{"formula": "ordered Hf0.75Ti0.25C", "sg": "Pm-3m, cubic", "xc": "PET-OMAD-S (machine-learned potential)", "isotropically averaged linear thermal expansion coefficient (TEC) at 300 K [10⁻⁶/K]": 6.597, "Grüneisen parameter at 300 K": 1.731, "Cp at 300 K [J/(mol K)]": 38.32, "entropy S at T = 298.15 K [J/(mol K)]": 38.64}
{"formula": "Hf2ZrB6", "sg": "R-3m, rhombohedral", "xc": "DFT-PBEsol", "isotropically averaged linear thermal expansion coefficient (TEC) at 300 K [10⁻⁶/K]": 4.675, "Grüneisen parameter at 300 K": 1.353, "Cp at 300 K [J/(mol K)]": 144.72, "entropy S at T = 298.15 K [J/(mol K)]": 117.72}
{"formula": "Sc4SN3", "sg": "Pm-3m", "xc": "PET-OMAD-S (machine-learned potential)", "isotropically averaged linear thermal expansion coefficient (TEC) at 300 K [10⁻⁶/K]": 15.03, "Grüneisen parameter at 300 K": 2.817, "Cp at 300 K [J/(mol K)]": 166.56, "entropy S at T = 298.15 K [J/(mol K)]": 151.60}
{"formula": "CsCl-type HfRu", "xc": "DFT-PBE", "isotropically averaged linear thermal expansion coefficient (TEC) at 300 K [10⁻⁶/K]": 6.715, "Grüneisen parameter at 300 K": 1.710, "Cp at 300 K [J/(mol K)]": 48.46, "entropy S at T = 298.15 K [J/(mol K)]": 69.40}
{"formula": "Ta2VB6", "sg": "R-3m", "xc": "PET-OMAD-S (machine-learned potential)", "isotropically averaged linear thermal expansion coefficient (TEC) at 300 K [10⁻⁶/K]": 6.976, "Grüneisen parameter at 300 K": 1.688, "Cp at 300 K [J/(mol K)]": 147.24, "entropy S at T = 298.15 K [J/(mol K)]": 127.62}
{"formula": "LaPb3Te4", "sg": "Pm-3m, cubic", "xc": "DFT-PBEsol", "isotropically averaged linear thermal expansion coefficient (TEC) at 300 K [10⁻⁶/K]": 16.50, "Grüneisen parameter at 300 K": 1.858, "Cp at 300 K [J/(mol K)]": 205.92, "entropy S at T = 298.15 K [J/(mol K)]": 429.28}
{"formula": "CsCl-type ruthenium monoaluminide (RuAl)", "case": "under 3 GPa pressure", "xc": "PET-OMAD-S (machine-learned potential)", "isotropically averaged linear thermal expansion coefficient (TEC) at 300 K [10⁻⁶/K]": 7.860, "Grüneisen parameter at 300 K": 1.818, "Cp at 300 K [J/(mol K)]": 44.68, "entropy S at T = 298.15 K [J/(mol K)]": 50.04}
{"formula": "gold (Au)", "sg": "Fm-3m, cubic", "case": "under 4.5 GPa pressure", "measured": "Au (Fm-3m) at ambient pressure: linear thermal expansion coefficient = 14.2 10⁻⁶/K (annealed), heat capacity = 25.4 J/(mol K) (bulk); Au (fcc, Fm-3m) at ambient pressure: Grüneisen parameter = 3.03 (298 K, from expansion, compressibility and heat capacity), standard entropy = 47.4 J/(mol K) (298.15 K)", "xc": "PET-OMAD-S (machine-learned potential)", "isotropically averaged linear thermal expansion coefficient (TEC) at 300 K [10⁻⁶/K]": 14.22, "Grüneisen parameter at 300 K": 3.239, "Cp at 300 K [J/(mol K)]": 25.47, "entropy S at T = 298.15 K [J/(mol K)]": 46.45}
{"formula": "rock-salt ZnO", "sg": "Fm-3m", "measured": "ZnO (Fm-3m): linear thermal expansion coefficient = 15.9 10⁻⁶/K (nanostructure, 298 K, X-ray powder diffraction); ZnO (P63mc): Grüneisen parameter = 0.64 (298 K), heat capacity = 40.8 J/(mol K) (291 K), standard entropy = 43.64 J/(mol K) (single crystal, 298.15 K, calorimetry)", "xc": "DFT-PBEsol", "isotropically averaged linear thermal expansion coefficient (TEC) at 300 K [10⁻⁶/K]": 13.79, "Grüneisen parameter at 300 K": 2.119, "Cp at 300 K [J/(mol K)]": 44.24, "entropy S at T = 298.15 K [J/(mol K)]": 48.10}
{"formula": "rock-salt sodium fluoride (NaF)", "measured": "linear thermal expansion coefficient = 36 10⁻⁶/K (293 K), Grüneisen parameter = 1.51 (298 K), heat capacity = 47 J/(mol K) (298 K), standard entropy = 51.21 J/(mol K) (298 K)", "xc": "DFT (LDA)", "isotropically averaged linear thermal expansion coefficient (TEC) at 300 K [10⁻⁶/K]": 26.31, "Grüneisen parameter at 300 K": 1.527, "Cp at 300 K [J/(mol K)]": 45.98, "entropy S at T = 298.15 K [J/(mol K)]": 47.54}
{"formula": "scheelite strontium tungsten oxide (SrWO4)", "measured": "linear thermal expansion coefficient = 5.86 10⁻⁶/K (in the basal plane, 303 K, quoted from Deshpande and Suryanarayana), heat capacity = 125.5 J/(mol K) (298 K), standard entropy = 138 J/(mol K) (tetragonal, 298 K)", "xc": "PET-OMAD-S (machine-learned potential)", "isotropically averaged linear thermal expansion coefficient (TEC) at 300 K [10⁻⁶/K]": 11.52, "Grüneisen parameter at 300 K": 1.072, "Cp at 300 K [J/(mol K)]": 117.00, "entropy S at T = 298.15 K [J/(mol K)]": 144.00}
{"formula": "fcc iridium (Ir)", "measured": "linear thermal expansion coefficient = 6.5 10⁻⁶/K (fcc, 293 to 373 K), Grüneisen parameter = 1.97, heat capacity = 25.2 J/(mol K) (273 to 373 K, mean over 0-100 C), standard entropy = 36 J/(mol K) (298 K)", "xc": "DFT-PBEsol", "isotropically averaged linear thermal expansion coefficient (TEC) at 300 K [10⁻⁶/K]": 6.076, "Grüneisen parameter at 300 K": 2.465, "Cp at 300 K [J/(mol K)]": 24.87, "entropy S at T = 298.15 K [J/(mol K)]": 35.02}